| Crystal | Symmetry | Functional | Result | expt. |
|---|---|---|---|---|
| Y2GeO5 | C2/c | r2SCAN | average Y vibrational frequency ωav 188 1/cm; average Ge vibrational frequency ωav 307 1/cm; average O vibrational frequency ωav 436 1/cm | - |
| GdMnGe2O7 | Cmme | r2SCAN+U | average Gd vibrational frequency ωav 144 1/cm; average Mn vibrational frequency ωav 269 1/cm; average Ge vibrational frequency ωav 289 1/cm; average O vibrational frequency ωav 474 1/cm | - |
| trigonal Bi2In4S9 (bismuth indium sulfide) | P-3c1 | r2SCAN | average Bi vibrational frequency ωav 78 1/cm; average In vibrational frequency ωav 109 1/cm; average S vibrational frequency ωav 216 1/cm | - |
| Cu2MgSnSe4 | I-42m | r2SCAN | mean phonon frequency 150 1/cm; first-moment Debye temperature 287 K; largest gap in the phonon spectrum 33 1/cm; ZPE 27.8 meV/atom; cv at 298 K 0.323 J/g·K | - |
| tetragonal V4Co5Sb5 (vanadium cobalt antimonide) | I-4 | r2SCAN | average V vibrational frequency ωav 241 1/cm; average Co vibrational frequency ωav 242 1/cm; average Sb vibrational frequency ωav 160 1/cm | - |
| NiPd3Si4 | P21/m | r2SCAN | average Ni vibrational frequency ωav 184 1/cm; average Pd vibrational frequency ωav 144 1/cm; average Si vibrational frequency ωav 283 1/cm | - |
| BaCl2·2H2O | P21/c | r2SCAN | average Ba vibrational frequency ωav 84 1/cm; average O vibrational frequency ωav 372 1/cm; average H vibrational frequency ωav 1652 1/cm; average Cl vibrational frequency ωav 132 1/cm | - |
| Egyptian blue (CuCaSi4O10) | - | r2SCAN | average Ca vibrational frequency ωav 204 1/cm; average Cu vibrational frequency ωav 224 1/cm; average Si vibrational frequency ωav 603 1/cm; average O vibrational frequency ωav 515 1/cm | - |
| monoclinic ordered Sb2Te1.5Se1.5 | Cm | r2SCAN+rVV10 | mean phonon frequency 97 1/cm; first-moment Debye temperature 186 K; largest gap in the phonon spectrum 0 1/cm; ZPE 18.1 meV/atom; cv at 298 K 0.221 J/g·K | - |
| Ba2As6O11 | P1 | r2SCAN | average Ba vibrational frequency ωav 90 1/cm; average As vibrational frequency ωav 225 1/cm; average O vibrational frequency ωav 412 1/cm | - |
| triclinic CuCo2As2O8 | P-1 | r2SCAN+U | average Cu vibrational frequency ωav 207 1/cm; average Co vibrational frequency ωav 201 1/cm; average As vibrational frequency ωav 327 1/cm; average O vibrational frequency ωav 471 1/cm | - |
| CaCu(AsO4)(OH) | P212121 | r2SCAN | average Ca vibrational frequency ωav 199 1/cm; average Cu vibrational frequency ωav 204 1/cm; average H vibrational frequency ωav 1692 1/cm; average As vibrational frequency ωav 325 1/cm; average O vibrational frequency ωav 450 1/cm | - |
| CaIrO3 | Pnma | r2SCAN | mean phonon frequency 336 1/cm; first-moment Debye temperature 645 K; largest gap in the phonon spectrum 6 1/cm; ZPE 62.6 meV/atom; cv at 298 K 0.350 J/g·K | CaIrO3 (Cmcm): Debye temperature = 433 K (polycrystal, calorimetric, Cp/T against T^2 below 14 K) |
| olivine Co2SiO4 | - | r2SCAN+U | average Co vibrational frequency ωav 204 1/cm; average Si vibrational frequency ωav 576 1/cm; average O vibrational frequency ωav 486 1/cm | - |
| monoclinic SrMoO3 (strontium molybdenum oxide) | P21/m | r2SCAN+U | average Sr vibrational frequency ωav 125 1/cm; average Mo vibrational frequency ωav 253 1/cm; average O vibrational frequency ωav 397 1/cm | - |
| monoclinic CuCdAlS3 (copper cadmium aluminum sulfide) | Cm | r2SCAN | average Cu vibrational frequency ωav 109 1/cm; average Cd vibrational frequency ωav 99 1/cm; average Al vibrational frequency ωav 320 1/cm; average S vibrational frequency ωav 269 1/cm | - |
| rhombohedral Ba3InRhO6 (barium indium rhodium oxide) | R-3c | r2SCAN | average Ba vibrational frequency ωav 110 1/cm; average In vibrational frequency ωav 165 1/cm; average Rh vibrational frequency ωav 246 1/cm; average O vibrational frequency ωav 371 1/cm | - |
| orthorhombic Ba2ZnS3 (barium zinc sulfide) | Pnma | r2SCAN+rVV10 | average Ba vibrational frequency ωav 91 1/cm; average Zn vibrational frequency ωav 144 1/cm; average S vibrational frequency ωav 211 1/cm | - |
| zinc-blende CdS | F-43m | r2SCAN | average Cd vibrational frequency ωav 98 1/cm; average S vibrational frequency ωav 247 1/cm | - |
| hexagonal NdTa7O19 (neodymium tantalum oxide) | P-6c2 | r2SCAN | average Nd vibrational frequency ωav 130 1/cm; average Ta vibrational frequency ωav 180 1/cm; average O vibrational frequency ωav 462 1/cm | - |
| tetragonal MgNiPdF6 (magnesium nickel palladium fluoride) | P42nm | r2SCAN+U | average Mg vibrational frequency ωav 334 1/cm; average Ni vibrational frequency ωav 232 1/cm; average Pd vibrational frequency ωav 169 1/cm; average F vibrational frequency ωav 302 1/cm | - |
| monoclinic MnCa2SbO6 | P21/m | r2SCAN+U | average Ca vibrational frequency ωav 215 1/cm; average Mn vibrational frequency ωav 262 1/cm; average Sb vibrational frequency ωav 248 1/cm; average O vibrational frequency ωav 420 1/cm | - |
| BaGa2Se2S2 | Cccm | r2SCAN+rVV10 | average Ba vibrational frequency ωav 81 1/cm; average Ga vibrational frequency ωav 181 1/cm; average Se vibrational frequency ωav 146 1/cm; average S vibrational frequency ωav 237 1/cm | - |
| tetragonal AgGaTe2 (silver gallium telluride) | I-42d | r2SCAN+rVV10 | average Ag vibrational frequency ωav 81 1/cm; average Ga vibrational frequency ωav 161 1/cm; average Te vibrational frequency ωav 113 1/cm | - |